First-principles data

hexagonal TlBiSb in P-6m2, hexagonal; r²SCAN; energy of formation: 0.06 eV per atom
monoclinic NaMoO2 in C2/m, monoclinic; r²SCAN; density: 5.62 g/cm³; energy above competing phases: 133 meV/atom; cohesive energy: 4.92 eV/atom
L12 HfAl3; PBEsol, fully quasi-harmonic; mean linear thermal expansion at 300 K in the full quasi-harmonic approximation by PBEsol: 12.3 10⁻⁶/K
Rb2ReI2Br4 in I4/m; r2SCAN+rVV10; energy of formation: -1.08 eV per atom
Na2Pb2O3 in C2/m; r²SCAN; density-of-states mass of the electrons: 0.80 mₑ; electron mass in the lightest direction: 0.47 mₑ; electron mass in the heaviest direction: 0.82 mₑ; electrons' distance to the next band at their edge: 1.04 eV; density-of-states mass of the holes: 4.48 mₑ; hole mass in the lightest direction: 2.11 mₑ
monoclinic Na3TlCeO5 in C2/m, monoclinic; r²SCAN; net moment: 0.00 μB per atom
MoP in P-6m2, at 6 GPa; PBEsol; volume: 13.8 Å³ per atom [experimental value: MoP (P-6m2) at ambient pressure: volume 14.35 Å³/atom (diffraction)]
Tl2Mn2O7 in Fd-3m; r2SCAN+U; density: 8.58 g/cm³; energy above competing phases: -29 meV/atom